Computed values

Formula, Space group, measured, Theory, Volume [Å³/atom]
Al4FeDy, Pmma, -, r2SCAN, 17
CdIn2S4, Fd-3m, volume 22.48 Å³/atom (diffraction), revTPSS, 23
Al3AuIrNiZr3, P-6, -, r2SCAN, 17
Bi2Hf, Pnnm, -, r2SCAN+rVV10, 26
LiRbBr2, R-3m, LiRbBr2 (Cmcm): volume 31.56 Å³/atom (diffraction), PBEsol, 29
titanium aluminium carbide 312 MAX phase, -, -, AM05, 12
TiPd2Bi, P4/mmm, -, r2SCAN, 18
In7PtGeO8, F-43m, -, r2SCAN, 16
AlIrSr2, R3m, -, r2SCAN+rVV10, 33
chalcopyrite beryllium silicon nitride, -, BeSiN2 (Pna21): volume 8.36 Å³/atom (diffraction), SCAN, 8
ZnCuAgGeSe4, I-4, -, PET-OMat-S (machine-learned potential), 24
Zn2CdS3, P31m, -, r2SCAN, 21
IrV3Te8, C2/m, -, r2SCAN+rVV10, 26
Au2IrWSe6, P21/m, -, r2SCAN+rVV10, 22
orthorhombic CoMnSi, Pnma, volume 12.34 Å³/atom (diffraction), PBEsol, 11
Al6Ni2W3Nb, R3m, -, PET-OMat-S (machine-learned potential), 14
Ti2CoS4, C2/m, -, r2SCAN, 16
C9H8N12O8, P-1, -, r2SCAN+rVV10, 10
PdMgSr4, C2/c, -, r2SCAN, 40
huebnerite manganese tungsten oxide, -, volume 11.58 Å³/atom (diffraction), r2SCAN+U, 12
Bi3Se3S, P21/m, -, r2SCAN+rVV10, 28
KCa(CO3)2, C2/c, -, r2SCAN, 14
Pt5Ta3, P4/mmm, -, r2SCAN, 16
TaTiLaO6, Pna21, -, r2SCAN, 13
FeYSr2O6, Fm-3m, -, PBEsol+U, 13
AlMgCa6, I4/mmm, -, r2SCAN, 35
Mo2AlGe3, C2, -, r2SCAN, 15
Hf4N2AsS, P-6m2, -, LDA, 14
SnGe5Si2, R3m, -, HSE06, 24
CuRhLa2Ge4, Amm2, -, PBEsol, 20
Mg2GeBi, R3m, -, r2SCAN+rVV10, 24
Ag2KF6, P4/mmm, -, r2SCAN, 16